We ran DFT-r2SCAN on AgGa3Al (space group P63mc) and found that its hull distance is 99 meV/atom, its energy of cohesion is 2.91 eV per atom, its N(E_F) is 0.32 per eV per atom, its band-structure Sommerfeld coefficient γ_band is 3.80 mJ/(mol K²) and its density ρ is 6.72 g cm⁻³.
When GdCu4Al8 (space group I4/mmm) is calculated with DFT-r2SCAN, the hull distance is 0.0 meV/atom, the energy of cohesion is 4.06 eV per atom, the N(E_F) is 0.25 per eV per atom, the band-structure Sommerfeld coefficient γ_band is 7.8 mJ/(mol K²) and the density ρ is 5.34 g cm⁻³.
When Bi3SbTe2 (space group C2/c) is calculated with r2SCAN+rVV10, the hull distance is 105 meV/atom, the energy of cohesion is 2.63 eV per atom, the N(E_F) is 0.64 per eV per atom, the band-structure Sommerfeld coefficient γ_band is 9.12 mJ/(mol K²), the density ρ is 8.52 g cm⁻³ and the ΔE_f with SOC is -0.063 eV per atom.
We ran DFT-r2SCAN on Y3ZrAg2 (space group P4/mmm) and found that its hull distance is 61 meV/atom, its energy of cohesion is 4.12 eV per atom, its N(E_F) is 0.79 per eV per atom, its band-structure Sommerfeld coefficient γ_band is 11.16 mJ/(mol K²) and its density ρ is 6.30 g cm⁻³.
We ran r2SCAN+rVV10 on SrSeBr (space group Cmce) and found that its hull distance is 50 meV/atom, its energy of cohesion is 4.00 eV per atom, its N(E_F) is 0.17 per eV per atom, its band-structure Sommerfeld coefficient γ_band is 1.17 mJ/(mol K²) and its density ρ is 4.53 g cm⁻³.
When La6Co2Zn (space group Immm) is calculated with DFT-r2SCAN, the hull distance is 38 meV/atom, the energy of cohesion is 3.92 eV per atom, the N(E_F) is 0.86 per eV per atom, the band-structure Sommerfeld coefficient γ_band is 18.18 mJ/(mol K²) and the density ρ is 6.65 g cm⁻³.
We ran DFT-r2SCAN on Pd2Zn5 (space group P4/mbm) and found that its hull distance is 82 meV/atom, its energy of cohesion is 2.55 eV per atom, its N(E_F) is 0.36 per eV per atom, its band-structure Sommerfeld coefficient γ_band is 5.95 mJ/(mol K²) and its density ρ is 8.58 g cm⁻³.
We ran DFT-r2SCAN on Fe3Ni4Zn (space group Pmmm) and found that its hull distance is 47 meV/atom, its energy of cohesion is 4.36 eV per atom, its N(E_F) is 0.54 per eV per atom, its band-structure Sommerfeld coefficient γ_band is 10.16 mJ/(mol K²) and its density ρ is 8.55 g cm⁻³.
We ran DFT-r2SCAN on Zr2FeCo2 (space group Immm) and found that its hull distance is 85 meV/atom, its energy of cohesion is 5.30 eV per atom, its N(E_F) is 0.82 per eV per atom, its band-structure Sommerfeld coefficient γ_band is 9.70 mJ/(mol K²) and its density ρ is 7.58 g cm⁻³.
We ran r2SCAN+rVV10 on Ta4Pd3Te16 (space group C2/m) and found that its hull distance is 0.0 meV/atom, its energy of cohesion is 4.15 eV per atom, its N(E_F) is 0.38 per eV per atom, its band-structure Sommerfeld coefficient γ_band is 20.5 mJ/(mol K²), its density ρ is 8.18 g cm⁻³ and its ΔE_f with SOC is -0.375 eV per atom. Experimentally, Ta4Pd3Te16 (C2/m) has a Sommerfeld coefficient of 42.8 mJ/(mol K²) (from 4.5 to 7 K, from the heat capacity, on a dozen single crystals).
We ran r2SCAN+rVV10 on Ba4SeS3 (space group P2/m) and found that its isochoric molar heat capacity at 50 K is 84.8 J/(mol K), its isochoric molar heat capacity at 100 K is 150.4 J/(mol K), its isochoric molar heat capacity at 200 K is 184.8 J/(mol K), its isochoric molar heat capacity at 298 K is 192.8 J/(mol K), its isochoric molar heat capacity at 600 K is 197.6 J/(mol K) and its isochoric molar heat capacity at 1000 K is 199.2 J/(mol K).
When Rb5(HF2)F4·2H2O (space group Pccn) is calculated with DFT-r2SCAN, the isochoric molar heat capacity at 50 K is 139 J/(mol K), the isochoric molar heat capacity at 100 K is 232 J/(mol K), the isochoric molar heat capacity at 200 K is 292 J/(mol K), the isochoric molar heat capacity at 298 K is 320 J/(mol K), the isochoric molar heat capacity at 600 K is 371 J/(mol K) and the isochoric molar heat capacity at 1000 K is 401 J/(mol K).
We ran PBEsol+DMFT on LiSc4Ru2 (space group R-3m) and found that its electronic specific heat coefficient C_el/T is 13.895 mJ/(mol K²).
We ran DFT-r2SCAN on YAuGeS3 (space group Pnma) and found that its isochoric molar heat capacity at 50 K is 52.2 J/(mol K), its isochoric molar heat capacity at 100 K is 93.6 J/(mol K), its isochoric molar heat capacity at 200 K is 128.4 J/(mol K), its isochoric molar heat capacity at 298 K is 139.2 J/(mol K), its isochoric molar heat capacity at 600 K is 147.0 J/(mol K) and its isochoric molar heat capacity at 1000 K is 148.8 J/(mol K).
When La2Ir3CuP4 (space group P-4m2) is calculated with DFT-r2SCAN, the hull distance is 35 meV/atom, the energy of cohesion is 5.73 eV per atom, the N(E_F) is 0.47 per eV per atom, the band-structure Sommerfeld coefficient γ_band is 11.0 mJ/(mol K²), the density ρ is 10.13 g cm⁻³ and the ΔE_f with SOC is -1.054 eV per atom.
We ran PBEsol+DMFT on anti-CdI2-type dititanium oxide (Ti2O) (sheared by +3% between the [11-20] and [1-100] axes) and found that its electronic specific heat coefficient C_el/T is 3.102 mJ/(mol K²).
When SiSeS (space group Ima2) is calculated with r2SCAN+rVV10, the isochoric molar heat capacity at 50 K is 20.7 J/(mol K), the isochoric molar heat capacity at 100 K is 36.0 J/(mol K), the isochoric molar heat capacity at 200 K is 54.3 J/(mol K), the isochoric molar heat capacity at 298 K is 63.3 J/(mol K), the isochoric molar heat capacity at 600 K is 71.4 J/(mol K) and the isochoric molar heat capacity at 1000 K is 73.5 J/(mol K).
We ran PBEsol+DMFT on TaPd2Ni (space group I4/mmm) and found that its electronic specific heat coefficient C_el/T is 3.996 mJ/(mol K²).
When Sc2WO6 (space group P42/mnm) is calculated with DFT-r2SCAN, the lattice vibrational entropy at 50 K is 8.1 J/(mol K), the lattice vibrational entropy at 100 K is 33.3 J/(mol K), the lattice vibrational entropy at 200 K is 99.0 J/(mol K), the lattice vibrational entropy at 298 K is 159.3 J/(mol K), the lattice vibrational entropy at 600 K is 292.5 J/(mol K) and the lattice vibrational entropy at 1000 K is 401.4 J/(mol K).
When InGaAl2P4 (space group P-4m2) is calculated with DFT-r2SCAN, the lowest ω_opt(Γ) (< 0 if imaginary) is 75.80 1/cm, the directionally averaged linear coefficient of thermal expansion (CTE) at 300 K is 4.137 ppm/K, the heat-capacity-weighted average of the mode Grüneisen parameters at 300 K is 0.642, the isobaric heat capacity at 300 K is 171.04 J/(mol K) and the 298.15 K entropy is 194.80 J/(mol K).
We ran DFT-r2SCAN on YFe6Ge6 (space group Cmcm) and found that its hull distance is 2 meV/atom, its energy of cohesion is 4.47 eV per atom, its N(E_F) is 0.35 per eV per atom, its band-structure Sommerfeld coefficient γ_band is 10.8 mJ/(mol K²) and its density ρ is 7.70 g cm⁻³.
When V3GaAl (space group C2/m) is calculated with DFT-r2SCAN, the energy of cohesion is 4.35 eV per atom, the N(E_F) is 0.59 per eV per atom, the band-structure Sommerfeld coefficient γ_band is 7.00 mJ/(mol K²) and the density ρ is 5.77 g cm⁻³.
We ran PBEsol+DMFT on TiCoIrCu (space group P4222) and found that its electronic specific heat coefficient C_el/T is 13.564 mJ/(mol K²).
We ran r2SCAN+rVV10 on WMoSe3S (space group P-6m2) and found that its isochoric molar heat capacity at 50 K is 27.0 J/(mol K), its isochoric molar heat capacity at 100 K is 73.2 J/(mol K), its isochoric molar heat capacity at 200 K is 120.0 J/(mol K), its isochoric molar heat capacity at 298 K is 134.4 J/(mol K), its isochoric molar heat capacity at 600 K is 145.8 J/(mol K) and its isochoric molar heat capacity at 1000 K is 148.2 J/(mol K).